First-principles data

CuAsTeSe (R3m) | hybrid DFT (HSE06) | theoretical minimum direct energy gap 0.88 eV | theoretical Eg (with SOC) 0.46 eV | theoretical direct band gap with SOC 0.57 eV
enargite Cu3AsS4 | hybrid DFT (HSE06) | theoretical minimum direct energy gap 1.29 eV | theoretical Eg (with SOC) 1.29 eV | density ρ 4.43 g/cm³ | E_hull (compound itself excluded from the hull) -34 meV atom⁻¹; vs experimental value: smallest direct gap 1.44 eV (optical and photocurrent spectra), band gap 1.28 eV (enargite), density 4.45 g/cm³ (enargite)
LiAg2InCl6 (R3) | hybrid DFT (HSE06) | theoretical minimum direct energy gap 3.59 eV | theoretical Eg (with SOC) 3.51 eV
B4C (Cm) | BLYP | theoretical minimum direct energy gap 3.32 eV; vs experimental value: B4C (rhombohedral, R-3m): band gap 2.1 eV (298 K, listed as direct)
TiCoNaO4 (P2_1/m) | hybrid DFT (HSE06) | theoretical minimum direct energy gap 4.24 eV
Na3LaSm2Se6 (C2/m) | r2SCAN+rVV10 (remark: 4f levels left out) | theoretical minimum direct energy gap 2.55 eV
CeRbBr5 (C2/c) | r2SCAN+rVV10 | theoretical minimum direct energy gap 1.25 eV
TaMgSbO6 (Cmmm) | r2SCAN+rVV10 | theoretical minimum direct energy gap 3.37 eV
Bi2Sr5Te2 (P2_1) | hybrid DFT (HSE06) | theoretical minimum direct energy gap 1.63 eV | theoretical Eg (with SOC) 1.19 eV
As2Se3 (C2/m) | HSE06+D3 | theoretical minimum direct energy gap 1.08 eV | density ρ 5.76 g/cm³ | E_hull (compound itself excluded from the hull) -32 meV atom⁻¹; vs experimental value: As2Se3 (amorphous, glass): density 4.69 g/cm³; As2Se3 (phase not stated): smallest direct gap 2.2 eV (single crystal, optical absorption and photoconduction)
Na3PrI6 (C2) | hybrid DFT (HSE06) (remark: 4f levels left out) | theoretical minimum direct energy gap 4.15 eV | theoretical Eg (with SOC) 3.72 eV | theoretical direct band gap with SOC 3.97 eV
CdRbAs (P4/nmm) | hybrid DFT (HSE06) | theoretical minimum direct energy gap 0.90 eV | theoretical Eg (with SOC) 0.72 eV
C12H12Dy2N2O16 (P-1) | hybrid DFT (HSE06) (remark: 4f levels left out) | theoretical minimum direct energy gap 4.87 eV
Rb2AgCmBr6 (Fm-3m) | hybrid DFT (HSE06) | theoretical minimum direct energy gap 4.69 eV | theoretical Eg (with SOC) 3.82 eV
NbSr2O3N (Cmcm) | hybrid DFT (HSE06) | theoretical minimum direct energy gap 1.52 eV | theoretical Eg (with SOC) 1.52 eV
In2Mn2TlCl7 (C2/m) | hybrid DFT (HSE06) | theoretical minimum direct energy gap 3.98 eV | theoretical Eg (with SOC) 3.85 eV
Na2O2 (P-62m) | hybrid DFT (HSE06) | theoretical minimum direct energy gap 4.41 eV | theoretical Eg (with SOC) 3.93 eV
MgIn2Te2Se2 (C2) | hybrid DFT (HSE06) | theoretical minimum direct energy gap 1.90 eV | theoretical Eg (with SOC) 1.74 eV | theoretical direct band gap with SOC 1.74 eV
Co2P3O10 (P-1) | hybrid DFT (HSE06) | theoretical minimum direct energy gap 1.43 eV
GaScTe2Se (Cmc2_1) | r2SCAN+rVV10 | theoretical minimum direct energy gap 0.92 eV
PdCuSr2O4 (P4/mmm) | r2SCAN+U | theoretical minimum direct energy gap 0.52 eV
WCu3O6 (Pa-3) | hybrid DFT (HSE06) | theoretical minimum direct energy gap 3.42 eV | density ρ 6.60 g/cm³ | E_hull (compound itself excluded from the hull) 3 meV atom⁻¹; vs experimental value: density 6620 kg/m³
Ag2SrSiSe4 (I222) | hybrid DFT (HSE06) | theoretical minimum direct energy gap 1.56 eV | theoretical Eg (with SOC) 1.01 eV | density ρ 5.29 g/cm³ | E_hull (compound itself excluded from the hull) -6 meV atom⁻¹
PuICl2 (Cmcm) | r2SCAN+rVV10 | theoretical minimum direct energy gap 0.72 eV